First-principles data

compound	symmetry	case	theory	remark	result	measured
LaY<sub>2</sub>RhPd<sub>2</sub>Al<sub>3</sub>	Amm2	uniaxial strain ∥ [001]: +3%	DFT (PBEsol)	-	volume 19.9 A^3/atom	-
Mg<sub>4</sub>In<sub>3</sub>	P6<sub>3</sub>/m	-	r2SCAN meta-GGA	metallic, and in good metals electrons carry most of the heat	Pugh's ratio B/G 4.57; compressional wave velocity 3.54 km/s; speed of sound (transverse waves) 1.46 km/s; mean acoustic wave velocity 1.65 km/s; Debye temperature 173 K; minimum lattice contribution to the thermal conductivity 0.44 W/(m·K)	-
Co<sub>67</sub>Zr<sub>9</sub>Si<sub>10</sub>P<sub>14</sub> metallic glass	-	-	r2SCAN meta-GGA	a learned potential made the glass	mass per unit volume 7.677 g cm⁻³; formation energy -0.276 eV atom⁻¹	-
Y2SiCl2	P-3m1	at 300 K	r2SCAN+rVV10	-	median phonon group velocity (heat-carrying modes, κ<sub>max</sub> direction) 2.1 km/s; median τ of heat-carrying phonons along the κ<sub>max</sub> direction 14 ps	-
RuBr<sub>4</sub>F<sub>6</sub>	P2<sub>1</sub>/c	-	r2SCAN+rVV10	-	E above hull 0.0 meV atom⁻¹; atomization energy per atom 2.86 eV atom⁻¹; crystal density 4.18 g cm⁻³	-
KPuH<sub>2</sub>Br<sub>8</sub>	P-1	-	r2SCAN+rVV10	-	E above hull 62 meV atom⁻¹; atomization energy per atom 2.80 eV atom⁻¹; crystal density 4.10 g cm⁻³; ΔH<sub>f</sub> (incl. SOC) -1.058 eV atom⁻¹	-
La<sub>2</sub>Rh<sub>2</sub>GeSi	P4mm	-	r2SCAN meta-GGA	-	average Bader volume per La atom 25.7 Å3; average Bader volume per Rh atom 18.2 Å3; average Bader volume per Ge atom 22.2 Å3; average Bader volume per Si atom 20.2 Å3	-
BaPt<sub>2</sub>S<sub>3</sub>	P4<sub>1</sub>2<sub>1</sub>2	-	r2SCAN meta-GGA	signs depend on the cell's orientation	ionic contribution to the Pockels coefficient r<sub>41</sub> -0.46 pm/V	-
TbHg (100)/ZnSe (100) interface	-	-	r2SCAN+rVV10	this method failed a lab check: work of separation	interfacial work of separation 2.64 J/m²	-
GaAl<sub>2</sub>BN<sub>4</sub>	I-4	-	DFT (PBEsol)	-	ΔE<sub>f</sub> -1.09 eV atom⁻¹	-
ZnMn2GeO6	R3	-	r2SCAN+U	-	average Bader volume per Zn atom 9.3 Å3; average Bader volume per Mn atom 8.1 Å3; average Bader volume per Ge atom 6.2 Å3; average Bader volume per O atom 11.6 Å3	-
K<sub>5</sub>H<sub>4</sub>F(100)	Immm	5.9 Å slab	MGGAC	-	E<sub>vac</sub> − E<sub>VBM</sub> 3.90 eV	-
CaCO<sub>3</sub>	P321	hole-type charge carriers	HSE06 with spin–orbit coupling	-	Seebeck coefficient at 600 K and a carrier concentration of 1e+18 cm⁻³ 834 μV K⁻¹; Seebeck coefficient at 600 K and a carrier concentration of 1e+19 cm⁻³ 635 μV K⁻¹; Seebeck coefficient at 600 K and a carrier concentration of 1e+20 cm⁻³ 437 μV K⁻¹; Seebeck coefficient at 600 K and a carrier concentration of 1e+21 cm⁻³ 241 μV K⁻¹	-
Cu2FeCl6	P-1	-	r2SCAN+U+rVV10 shifted to the HSE06 gap	-	theoretical absorption edge offset above E<sub>g</sub> 0.00 eV; E<sub>onset</sub> (direct absorption, α = 10/μm) 1.33 eV; direct contribution to the absorption coefficient at 589 nm 2.0 per μm; photovoltaic efficiency limit of a 0.5 μm film from direct optical transitions 32.2 %	-
cubic antiperovskite Ca<sub>3</sub>GeO	Pm-3m	at p = 4 GPa	SOGGA11	doubtful	wavenumber of the lowest-lying optical phonon at the Brillouin zone centre (negative if imaginary) 116.2 1/cm	-
C<sub>15</sub>Bi<sub>2</sub>O<sub>15</sub>W<sub>3</sub>	P-1	at p = 1.5 GPa	r2SCAN+rVV10	-	volume 15.2 A^3/atom	C15Bi2O15W3 (P-1) at ambient pressure: volume = 17.61 Å³/atom (diffraction)
C<sub>12</sub>H<sub>6</sub>Se<sub>6</sub>	C2/c	at p = 8 GPa	rVV10	-	volume 11.6 A^3/atom	C12H6Se6 (C2/c) at ambient pressure: volume = 16.01 Å³/atom (295 K, diffraction)
LaTeF	P6<sub>3</sub>/mmc	at T = 600 K	r2SCAN meta-GGA	-	phonon thermal conductivity (κ<sub>ph</sub>) 2.1 W/(m·K); κ<sub>L</sub> (isotopically pure) 2.1 W/(m·K); polycrystalline lattice thermal conductivity (100 nm grain size) 1.8 W/(m·K); lattice thermal diffusivity 1.3 mm²/s; volumetric specific heat at constant volume 1.68 MJ/(m³ K); heat-capacity-weighted mean anharmonic linewidth relative to frequency (%) 3.9	-
Pt<sub>2</sub>PTe<sub>2</sub>	P6<sub>3</sub>/mmc	-	HSE06 hybrid DFT	-	theoretical band-gap energy 0.00 eV	-
TiZr2C2	Immm	on the lattice of HfZr2C2	HSE06 hybrid DFT	-	N(E) within ~0.2 eV of E<sub>F</sub> 0.443 states/eV per atom; Hill shear modulus 93.78 GPa; Hill-averaged Young's modulus 226.6 GPa; Voigt-Reuss-Hill Poisson ratio ν<sub>VRH</sub> 0.208; longitudinal wave speed c<sub>L</sub> in a polycrystal 6.792 km/s; polycrystalline transverse sound velocity 4.123 km/s	-
Ta<sub>2</sub>Nb<sub>4</sub>As<sub>3</sub>P<sub>3</sub>	Cm	neutral antisite P on the As sublattice (next to 2 Nb and 4 Ta), 36-atom supercell, elemental reference states	PET-OMat-S (machine-learned potential)	-	ΔE<sub>f</sub> -0.69 eV	-
Ti<sub>2</sub>NbTa<sub>2</sub>C<sub>5</sub>	R-3m	neutral vacant Ta site, 40-atom supercell, elemental reference states	DFT (PBEsol)	-	ΔE<sub>f</sub> 6.11 eV	-
GaGeTe<sub>3</sub>	Cmc2<sub>1</sub>	-	r2SCAN+rVV10	-	volume-normalised absorption cross-section of a small spherical particle in water over 400–700 nm 7.0 μm²/μm³; volume-normalised absorption cross-section of a small spherical particle in water over 700–1350 nm 4.9 μm²/μm³	-
TmNiGe2	Cmcm	-	r2SCAN meta-GGA	-	C<sub>11</sub> 152 GPa; C<sub>12</sub> 86.7 GPa; C<sub>13</sub> 76.7 GPa; C<sub>22</sub> 174 GPa; C<sub>23</sub> 121 GPa; C<sub>33</sub> 146 GPa	-